DFT results

According to r²SCAN+rVV10, Gd7CoI12 (P1) has a rms displacement at 298 K (Gd, a) of 0.112 Å, a rms displacement at 298 K (Gd, b) of 0.112 Å, a rms displacement at 298 K (Gd, c) of 0.110 Å, a rms displacement at 298 K (Co, a) of 0.095 Å, a rms displacement at 298 K (Co, b) of 0.094 Å and a rms displacement at 298 K (Co, c) of 0.093 Å. At the r²SCAN+rVV10 level, columbite-type CaNb2O6(010) grown on scheelite-type CaWO4(001) shows a work of separation of 1.54 J/m², a shortest distance across of 2.09 Å and an interface dipole of 0.412 eV. At the DFT-r2SCAN level, ZnRu2Sc8 (#44) shows an interband ε2 (0.5 eV) of 50, an interband ε2 (0.75 eV) of 33, an interband ε2 (1 eV) of 23, an interband ε2 (1.25 eV) of 24, an interband ε2 (1.5 eV) of 26 and an interband ε2 (2 eV) of 21. According to r²SCAN+rVV10 with HSE06 band edges, Te-site F (F_Te) in SnCdCu2TeSe3 (#8) (at the allowed chemical potentials that minimize its formation energy) (remark: further charges may be stable) has a formation energy with Fermi level in mid gap of 1.31 eV. At the PET-OMat-S (machine-learned potential) level, MoPt4 (I4/m) shows a bulk modulus of 258 GPa. At the DFT-PBEsol level, Al2AsSb (#156) (remark: doubtful: the gap is so narrow that the bands may be inverted) shows an electron effective mass of 0.10 m_e. According to DFT-r2SCAN, Tl2EuNa (#225) has a colour CIELAB (L*) of 87, a colour CIELAB (a*) of 0.00, a colour CIELAB (b*) of 10 and a colour CIELAB (C*) of 10. According to DFT-r2SCAN, MgCa5Sr2 (#139) has a magnetic moment of 0.00 μB/atom. According to DFT-r2SCAN, BaLi2SbH (#63) has a calculated band gap of 1.08 eV. According to r²SCAN+rVV10, hexagonal Re(0001) grown on rhombohedral ScBO3(10-11) (remark: this method failed a lab check: work of separation) has a work of separation of 0.956 J/m². According to DFT-r2SCAN, Bi2Rh2NbSc (#31) has a nearest neighbours (Nb–Rh) of 2.54 Å, a nearest neighbours (Rh–Bi) of 2.69 Å and a nearest neighbours (Sc–Rh) of 2.77 Å. According to r²SCAN+rVV10, Ce2Tl3NaS6 (#12) has an electron mass (along a) of 49 m_e. At the DFT-r2SCAN level, Ir4NiTi5 (#123) shows a states at the Fermi level of 0.95 per eV per atom. At the DFT-r2SCAN level, SnBi2O5 (#62) shows a volume of 15.3 Å³/atom. At the DFT-r2SCAN level, YBi12O20 (I23) shows a field gradient Vzz (Y) of 0.00 ×10²¹ V/m², a field gradient Vzz (Bi) of -66.3 ×10²¹ V/m², a field gradient's asymmetry (Bi) of 0.21, a quadrupole coupling size (Bi) of 676 MHz and a highest NQR line (Bi) of 112 MHz. At the DFT-r2SCAN level, Ga3InZn4Ba2 (#115) shows an absorption of a small sphere in water (400 to 700 nm) of 15 μm²/μm³ and an absorption of a small sphere in water (700 to 1350 nm) of 7.1 μm²/μm³. At the r²SCAN+rVV10 with HSE06 band edges level, cubic AlSb(100) on top of orthorhombic As2O5(100) shows a valence offset (film less substrate) of 2.86 eV and a conduction offset (film less substrate) of 0.62 eV. According to DFT-r2SCAN, BaMgAgAl2 (Imm2) has a reflectance (450 nm) of 54 %, a reflectance (550 nm) of 60 %, a reflectance (633 nm) of 57 % and a reflectance (650 nm) of 56 %. At the DFT-r2SCAN level, Ba2RhTiO6 (Fm-3m) shows an interband ε2 (0.5 eV) of 0.92, an interband ε2 (0.75 eV) of 0.17, an interband ε2 (1 eV) of 0.06, an interband ε2 (1.25 eV) of 0.14, an interband ε2 (1.5 eV) of 0.52 and an interband ε2 (2 eV) of 2.5. At the DFT-PBEsol level, Ni5Fe (#65) shows an electron phonon coupling lambda (carriers by spin, minority) of 0.24 and a transport electron phonon coupling (carriers by spin, minority) of 0.26. According to MS-PBEl, GaAl3Ru4Fe4Nb4 (#215) has a calculated band gap of 0.16 eV. At the DFT-r2SCAN level, Ga3PdLa3Ge2 (#189) shows a states at the Fermi level per eV per atom of its element (Ge 4p) of 0.14. According to DFT-r2SCAN, Rh2Cr (#63) has a states at the Fermi level per eV per atom of its element (Cr 3d) of 0.72 and a states at the Fermi level per eV per atom of its element (Rh 4d) of 0.82. At the r²SCAN with HSE06 band edges level, N-site C (C_N) in CsN2H5 (#62) (4c site at fractional coordinates (0.49, 0.25, 0.74), chemical potentials from the compound's predicted decomposition products) shows a formation energy with Fermi level at valence band top (charge +1) of 2.50 eV, a formation energy with Fermi level at valence band top (charge 0) of 2.33 eV and a formation energy with Fermi level at valence band top (charge -1) of 4.24 eV. At the DFT-r2SCAN level, Cr4Rb2O13 (#14) shows a volume of 16.9 Å³/atom. Measurements on Cr4Rb2O13 (P21/c) find a volume of 16.96 Å³/atom (diffraction). At the DFT-r2SCAN level, AlAu3Sr4 (#25) shows an electrons per atom (filled shells, Au 5d) of 9.8, a band centre from the Fermi level (filled shells, Au 5d) of -4.79 eV, an electrons per atom (filled shells, Al 3p) of 3.0 and a band centre from the Fermi level (filled shells, Al 3p) of -1.64 eV. According to DFT-HSE06, Rb3FrH4 (#139) has a calculated band gap of 3.24 eV. According to r²SCAN+rVV10 and r²SCAN, SrYAgTe2Se (Cmcm) has a strongest infrared line of 128 cm-1, a strongest infrared line's intensity of 335 km/mol, a total infrared intensity of 1286 km/mol and a highest polar longitudinal frequency of 197 cm-1. At the r²SCAN with HSE06 band edges level, the Cu interstitial (Cu_i) in Y2C3N6 (#12) shows a unpaired electrons (charge +2) of 1, a unpaired electrons (charge +1) of 0.00, a unpaired electrons (charge 0) of 1 and a unpaired electrons (charge -1) of 0.00. At the r²SCAN+U level, Ta2Ni4O9 (#165) (T = 300 K) shows a median free path (heat carriers) of 83 nm, a median speed (heat carriers) of 3.1 km/s and a median lifetime (heat carriers) of 20 ps. At the r²SCAN+rVV10 level, C9H9ClCuN5 (#2) shows an electrons per atom (filled shells, H 1s) of 0.7, a band centre from the valence band top (filled shells, H 1s) of -6.11 eV, an electrons per atom (filled shells, Cl 3p) of 5.7 and a band centre from the valence band top (filled shells, Cl 3p) of -1.69 eV. According to DFT-HSE06, Cs2Mg2Zn6As5P (Fmm2) has an electron effective mass of 0.23 m_e.